NaLi3Pa4O12 in Im-3
functional: r²SCAN
average Na Bader charge: 0.90 e
average Li Bader charge: 0.92 e
average Pa Bader charge: 2.97 e
average O Bader charge: -1.29 e

Sc$_{3}$MgCa$_{3}$Te$_{8}$ in R$\bar{3}$m
functional: r2SCAN+rVV10
second-order elastic constant C$_{11}$: 87.9 GPa
second-order elastic constant C$_{12}$: 25.7 GPa
second-order elastic constant C$_{13}$: 31.4 GPa
second-order elastic constant C$_{33}$: 73.4 GPa
second-order elastic constant C$_{44}$: 37.2 GPa
second-order elastic constant C$_{14}$: -12.2 GPa

Mg30NiTiO32 in P4/mmm
functional: HSE
calculated band gap: 2.2 eV

rock salt-structured ZrN(110) covered by Ag(001)
functional: r2SCAN+rVV10
ideal work of separation: 2.08 J m⁻²
work of adhesion (capped at twice the metal surface energy): 2.08 J m⁻²
θ$_{c}$: 53 deg
equilibrium interface separation d$_{eq}$: 2.42 Å

double perovskite strontium magnesium molybdenum oxide in I4/m
functional: r²SCAN
zz component of the Sr electric-field-gradient tensor in its principal axis system: -3.39 ×10²¹ V/m²
EFG asymmetry parameter η at the Sr site: 0.00
magnitude of C$_{Q}$(Sr): 25.0 MHz
frequency of the uppermost Sr NQR line: 4.17 MHz
zz component of the Mg electric-field-gradient tensor in its principal axis system: 0.091 ×10²¹ V/m²
EFG asymmetry parameter η at the Mg site: 0.02

HfZnN$_{2}$ in P3m1, temperature: 300
functional: Boltzmann equation in PET-MAD, on a structure that the potential relaxed and DFT didn't
average phonon thermal conductivity at 300 K from Boltzmann transport with an ML potential: 11.04 W/(m·K)
largest eigenvalue of the κ$_{l}$ tensor at 300 K (MLIP + BTE): 11.95 W/(m·K)
LTC in the most thermally resistive direction at 300 K from the phonon Boltzmann equation with MLIP force constants: 9.23 W/(m·K)
ratio of maximum to minimum directional lattice thermal conductivity at 300 K from the Boltzmann transport equation with a machine learning interatomic potential: 1.29
isotopically pure mean κ$_{L}$ at 300 K (MLIP, BTE): 11.20 W/(m·K)
mean relative phonon linewidth at 300 K (BTE, machine-learning potential): 2.87 %

film of Ti(10$\bar{1}$0) on NaBr(100)
functional: r2SCAN+rVV10 with HSE06 band edges
remark: this method failed a lab check: a barrier's change between two metals on one substrate
Schottky barrier Φ$_{n}$: 0.952 eV
Schottky barrier Φ$_{p}$: 4.39 eV

KNaGa2I4 in P2/m
functional: r2SCAN+rVV10
E$_{hull}$: 117 meV atom⁻¹
cohesive energy E$_{c}$: 2.64 eV/atom
crystal density: 4.02 g/cm3
formation energy with SOC: -0.886 eV/atom

TcMo$_{2}$W in Fm$\bar{3}$m
functional: r²SCAN
elastic shear modulus: 132 GPa
Young's modulus: 344 GPa

Th$_{2}$CF$_{2}$ in P$\bar{3}$m1, spin-orbit: if heavy
functional: the Boltzmann equation for a metal (r2SCAN, scaled by Ziman's formula, with PBEsol's spin-orbit correction)
phonon contribution to the resistivity at 77 K from Ziman's formula with the r2SCAN functional and any spin-orbit coupling (SOC) correction: 6.46 micro-ohm cm

Fe$_{2}$Sr$_{2}$OS$_{2}$Cl$_{2}$ in I4/mmm
functional: v2-sregTM
calculated band gap: 0.0 eV

PtRhV in Cmcm
functional: r²SCAN
zz component of the V electric-field-gradient tensor in its principal axis system: 0.39 ×10²¹ V/m²
EFG asymmetry parameter η at the V site: 0.04
magnitude of C$_{Q}$(V): 0.491 MHz
frequency of the uppermost V NQR line: 0.105 MHz
zz component of the Rh electric-field-gradient tensor in its principal axis system: -1.76 ×10²¹ V/m²

LaLi$_{2}$KI$_{6}$ in R3
functional: r2SCAN+rVV10
E$_{hull}$: 56 meV atom⁻¹
cohesive energy E$_{c}$: 3.26 eV/atom
crystal density: 4.16 g/cm3
formation energy with SOC: -1.531 eV/atom

CaInGaF6 in P312
functional: r²SCAN
zz component of the Ca electric-field-gradient tensor in its principal axis system: 3.26 ×10²¹ V/m²
EFG asymmetry parameter η at the Ca site: 0.00
magnitude of C$_{Q}$(Ca): 3.21 MHz
frequency of the uppermost Ca NQR line: 0.689 MHz
zz component of the In electric-field-gradient tensor in its principal axis system: -1.28 ×10²¹ V/m²
EFG asymmetry parameter η at the In site: 0.00

crystalline HfTaN$_{2}$/amorphous HfO$_{2}$ interface, interfacial oxygen 2 nm⁻²
functional: r2SCAN with HSE06 band edges
remark: a learned potential made the glass; doubtful
Schottky barrier Φ$_{p}$: 3.173 eV

PdLi$_{3}$(100) slab in Fm$\bar{3}$m, top layer LiPd, then 2 Li
functional: r²SCAN
work function: 3.1 eV

Sr2DyNbO6 in P21/c, Mg on Dy's site
functional: r2SCAN with HSE06 band edges
zero-phonon line (ZPL) for electron capture at q = 0: 3.79 eV
reorganization energy for electron capture by the q = 0 defect: 1.35 eV
⟨ħω⟩ (e⁻ capture, initial q = 0): 50 meV
lower bound on the HR factor for electron capture at charge 0: 27.3
classical activation energy for non-radiative electron capture by a centre of charge 0: 1.10 eV
vertical emission energy for radiative electron capture by the 0 state: 2.44 eV

MoTeSe in P63mc
functional: r2SCAN+rVV10
bulk-to-shear modulus ratio: 1.39
longitudinal wave speed c$_{L}$: 3.50 km s⁻¹
v$_{t}$: 2.12 km s⁻¹
average sound velocity: 2.35 km s⁻¹
Debye temp.: 246 K
minimum lattice thermal conductivity: 0.53 W/(m·K)

AuY$_{3}$ in Cmcm
functional: r²SCAN
ΔE$_{f}$: -0.5 eV/atom

Ti$_{5}$O$_{9}$(001) slab in P$\bar{1}$, top layer O, then Ti$_{2}$O and O
functional: r²SCAN
directionally averaged tensile surface stress: 1.7 N/m

ZrTi2Ni4As4 in Pm
functional: HSE06 + SOC
Seebeck coefficient along the most conductive principal axis at 300 K without doping: 20 μV/K
Seebeck coefficient along the most conductive principal axis at 600 K without doping: 35 μV/K
Seebeck coefficient along the most conductive principal axis at 900 K without doping: 46 μV/K
intrinsic S at T = 300 K along the principal axis with the second-largest σ: -20 μV/K
intrinsic S at T = 600 K along the principal axis with the second-largest σ: -35 μV/K
intrinsic S at T = 900 K along the principal axis with the second-largest σ: -47 μV/K

SrPuB$_{2}$O$_{6}$ in R$\bar{3}$
functional: r2SCAN+U
2p orbital population per O atom (occupied states): 4.9
normalized first moment of the occupied O 2p projected density of states about the VBM: -3.00 eV

PuLaK$_{2}$S$_{4}$ in P2/m
functional: r2SCAN+rVV10
zz component of the La electric-field-gradient tensor in its principal axis system: 6.36 ×10²¹ V/m²
EFG asymmetry parameter η at the La site: 0.19
magnitude of C$_{Q}$(La): 31.7 MHz
frequency of the uppermost La NQR line: 6.76 MHz

NaYIn2I6 in R3
functional: HSE
calculated smallest direct gap: 3.567 eV

Pt$_{2}$PdCo$_{3}$ in P6$_{3}$/mcm
functional: r²SCAN
elastic shear modulus: 74 GPa
Young's modulus: 196 GPa

alpha-tin(II) selenide
functional: r2SCAN+D3
average volume per atom: 27 Å³/atom
measured: SnSe (Fm-3m): volume 27.27 Å³/atom (diffraction)

Pd$_{2}$SrSi$_{2}$ in I4/mmm
functional: HSE03
near-Fermi-level density of states (DOS, window half-width ≈ 0.2 eV): 0.478 states/eV per atom

AlLaSr$_{2}$Ge$_{2}$O$_{9}$ in C2/c
functional: HSE
calculated band gap: 5.2 eV

C$_{10}$H$_{10}$N$_{12}$O$_{2}$Zn in P2$_{1}$/c
functional: HSE
calculated band gap: 4.0 eV

GaPdSc in Pnma
functional: r²SCAN
total magnetic moment per atom: 0.0 μ_B/atom

RhRuNiNb in Pmmm
functional: r²SCAN
CIELAB lightness L*: 85
CIE 1976 a* coordinate: 0.00
CIELAB b*: 2
C* (CIELAB color): 2

Ir$_{2}$V$_{2}$La in I4/mmm, Ir-193 Mossbauer data
functional: r²SCAN
isomeric shift of iridium referred to Ir metal: 2.83 mm/s